trigonal Ca2In2SeS4 (P-3m1)
functional: r2SCAN+rVV10
r2SCAN-BTE κl ∥ a at 300 K: 9.90 W/m·K
κL along b at 300 K (r2SCAN, phonon BTE): 9.90 W/m·K
lattice contribution to the c-axis thermal conductivity at 300 K from Boltzmann transport theory at the r2SCAN level: 2.05 W/m·K
Λ50 at 300 K (phonon BTE, r2SCAN): 40.1 nm
isotopically pure average lattice thermal conductivity at 300 K (r2SCAN, BTE): 7.36 W/m·K
four-phonon (4ph) share of scattering among the phonons responsible for heat transport at 300 K from the Peierls–Boltzmann equation in r2SCAN: 10.6 %

orthorhombic Mg8Pt2Ge (Immm)
functional: r²SCAN
unscreened plasma energy of the conduction electrons: 4.96 eV
minimum unscreened ħω_p over polarizations: 4.50 eV
energy of the lowest plasmon mode: 13.17 eV
Q_LSP (−ε′/ε″) at 633 nm: 0.27
solar absorptance of an opaque sample: 35 %
visible light transmittance of a 10 nm film: 24 %

monoclinic CrRh2 (Cm)
functional: r²SCAN
density of states within about 0.2 eV of the Fermi energy: 1.049 states/eV per atom

tetragonal magnesium cobalt hydride (Mg2CoH5) (P4/nmm)
functional: HSE06 + SOC
intrinsic conductivity per unit relaxation time (σ/τ) at T = 900 K: 0.0027 ×10¹⁸ per Ω m s

cubic SnTe3O8 (Ia-3), O(i)
functional: r2SCAN with HSE06 band edges
unpaired-electron count n_unp at a net charge of +1: 1
unpaired-electron count n_unp at a net charge of 0: 0.00
unpaired-electron count n_unp at a net charge of -2: 0.00

cubic V15Ru (Pm-3m)
functional: r²SCAN
theoretical bandgap: 0.00 eV

AsTeS2 (P1)
functional: r2SCAN+rVV10
elastic tensor component C45: 1.0 GPa
elastic tensor component C46: 1.6 GPa
elastic tensor component C56: 2.3 GPa

ZnV2O4 (I41/a)
functional: r2SCAN+U
energy above the convex hull: 0.0 meV per atom
D_calc: 5.16 g cm⁻³
lab value: ZnV2O4 (spinel, Fd-3m): density = 5.16 g/cm³ (X-ray density)

trigonal Ba6PdAg (P-31c)
functional: r²SCAN
volume: 53.6 Å³ per atom

Ti6ZnGa (P4/mmm), neutral Ti vacancy (next to 2 Ga, 8 Ti and 2 Zn), 32-atom cell
functional: GGA-PBEsol
density of states within about 0.4 eV of the Fermi energy: 1.177 states/eV per atom

orthorhombic lanthanum scandate (Pnma), Sc(La)
functional: r2SCAN with HSE06 band edges
ZPL energy for electron capture by the +1 charge state: 5.18 eV
dFC (electron capture, initial charge state +1): 1.24 eV
average phonon energy for electron capture in charge state +1: 47 meV
lower bound on the Huang–Rhys factor S for electron capture in charge state +1: 26.7
classical energy barrier to non-radiative electron capture by the defect in charge state +1: 3.11 eV
luminescence band maximum for radiative capture of an electron by the defect with charge +1: 3.93 eV

tetragonal zirconium monosulfide (ZrS) (P4/nmm), -3% biaxial strain in the (110) plane
functional: vdW-DF3-opt2
density of states within about 0.2 eV of the Fermi energy: 0.629 states/eV per atom
mean Fermi velocity ⟨vF⟩: 5.161 10⁵ m/s
E_strain: 37.93 meV per atom
half-trace of the in-plane stress tensor (compression negative): -12.23 GPa

monoclinic InNiO2 (C2/m)
functional: HSE06
volume: 12.1 Å³ per atom

tetragonal Mn3CoPd2 (P4/mmm)
functional: WC
net magnetization: 2.24 μ_B/atom

AgBiCr2O8 (P-3m1)
functional: r²SCAN
energy separation between the two highest valence bands: 0.00 eV

ZrCo5 (P6/mmm)
functional: r²SCAN
μ0M: 1.12 T
P(EF): -58 %

ZnAl2GeN4 (Pmn21)
functional: r2SCAN+rVV10, quasi-harmonic to first order
coefficient of linear thermal expansion parallel to c at 300 K from DFT with the r2SCAN functional: 3.2 10⁻⁶/K

xenotime erbium phosphate
functional: revPBE+D3
remark: 4f levels left out
theoretical lowest direct bandgap: 6.19 eV

PtVO4 (I41md), temperature: 300, mass of: Pt, mass: 51.0
functional: Boltzmann equation in r2SCAN+U, with Pt's mass set to 51
remark: without scattering by spins
orientation-averaged phonon thermal conductivity at 300 K from the Boltzmann transport equation using r²SCAN+U and a modified mass for one element: 24.87 W/m·K
maximum directional κ_lat at T = 300 K from the phonon BTE with r²SCAN+U force constants and an artificial mass for one element: 32.97 W/m·K
lowest directional κL at 300 K (r2SCAN+U, phonon BTE, one element's mass altered): 20.83 W/m·K
ratio of κph in the most conductive direction to that in the least conductive at 300 K with one element assigned a different mass (BTE, r2SCAN with Hubbard U): 1.58
r2SCAN+U BTE mean phonon thermal conductivity κph at 300 K with no isotope disorder and the mass of one element substituted: 24.91 W/m·K
a-axis lattice thermal conductivity at 300 K (BTE, r2SCAN+U, atomic mass of one element modified): 20.83 W/m·K

RbCuO (I4/mmm)
functional: PET-OMAD-S (machine-learned potential)
volume: 21.4 Å³ per atom
lab value: volume = 22.04 Å³/atom (diffraction)

CdI2-type hafnium diselenide, at 600 K
functional: r2SCAN+rVV10
median speed of the phonons responsible for heat conduction along the hardest heat-flow direction: 1.3 km/s
median relaxation time of heat-carrying phonons along the lowest-κ direction: 41 ps

(100) tetragonal Ni3Cu surface (P4/mmm), 2 Ni termination above NiCu
functional: r²SCAN
electron work function: 4.26 eV

hexagonal Gd3WO6Cl3 (P6_3/m)
functional: r²SCAN
single-axis rms displacement u_rms (Gd, 0 K): 0.033 angstrom
single-axis rms displacement u_rms (W, 0 K): 0.026 angstrom
single-axis rms displacement u_rms (O, 0 K): 0.054 angstrom
single-axis rms displacement u_rms (Cl, 0 K): 0.053 angstrom

melt-quenched amorphous Ge8Si12Te80
functional: r2SCAN+rVV10
remark: a learned potential made the glass; this method failed its lab check; its conductivities tend to be low
Allen-Feldman thermal conductivity at 600 K: 0.119 W/m·K